Calculated properties

Compound  Symmetry  Case  measured  Method  Result
XeF4(10-2)/LaScO3(001), lattice match 2  -  -  -  r²SCAN+rVV10  work of separation 2.04 J/m²; shortest distance across 1.95 Å; interface dipole 2.23 eV
F5 Fe1 Mn1  C2/c, no. 15  -  -  r²SCAN+U  rms displacement along one axis at 0 K (Mn) 0.048 Å; rms displacement along one axis at 0 K (Fe) 0.041 Å; rms displacement along one axis at 0 K (F) 0.072 Å
1T-TiSe2  P-3m1, no. 164  -  -  r²SCAN+rVV10  exfoliation energy 21.8 meV/Å²; exfoliation energy without the dispersion term 5.33 meV/Å²
Ge2 Hf3  P4/mbm, no. 127  -  resistivity 110 μΩ cm (polycrystal, 293 K, four-probe)  r2SCAN  resistivity at 300 K (a) 47 μΩ cm; resistivity at 300 K (c) 41 μΩ cm
Aurivillius-phase CaBi2Ta2O9  Cmc21, no. 36  Sn replacing Bi  -  r²SCAN with HSE06 band edges  zero phonon line (hole capture at charge -1) 2.29 eV; relaxation energy (hole capture at charge -1) 1.11 eV; mean phonon energy (hole capture at charge -1) 45 meV; lower bound on the Huang Rhys factor (hole capture at charge -1) 24.3; classical barrier to nonradiative capture (hole capture at charge -1) 0.32 eV; emission peak if radiative (hole capture at charge -1) 1.18 eV
In2 N7 Sc2 Y3  R3m, no. 160  -  -  PBEsol  hole mass (harmonic mean over directions) 0.588 m_e; shear modulus (Hill average) 106.8 GPa; Young's modulus (Hill average) 268.1 GPa; elastic constant C11 349.0 GPa; elastic constant C12 109.5 GPa
Co1 In1 O6 Te1  P312, no. 149  p-type conduction  -  r²SCAN+U + spin-orbit coupling  Seebeck coefficient at 300 K (doping 1e+18 per cm³) 718 μV/K; Seebeck coefficient at 300 K (doping 1e+19 per cm³) 520 μV/K; Seebeck coefficient at 300 K (doping 1e+20 per cm³) 325 μV/K; Seebeck coefficient at 300 K (doping 1e+21 per cm³) 155 μV/K
Mg3Ag3Ga2  P-62m  -  -  r2SCAN  formation energy -0.11 eV per atom
Ba1 N4 Ni2  Cmmm, no. 65  -  -  r2SCAN  bulk modulus 89 GPa
Be1 Cd1 Se2  Pna21, no. 33  for T = 600 K  -  r2SCAN  median free path (heat carriers) 110 nm; median speed (heat carriers) 2.1 km/s; median lifetime (heat carriers) 38 ps
cubic La2O3  Ia-3  -  -  r2SCAN  highest polar longitudinal frequency 538 cm-1
ScCrO4  C2221  -  -  r²SCAN+U  field gradient Vzz (Sc) 2.39 ×10²¹ V/m²; field gradient's asymmetry (Sc) 0.45; quadrupole coupling size (Sc) 12.7 MHz; highest NQR line (Sc) 2.67 MHz; field gradient Vzz (Cr) 7.63 ×10²¹ V/m²; field gradient's asymmetry (Cr) 0.43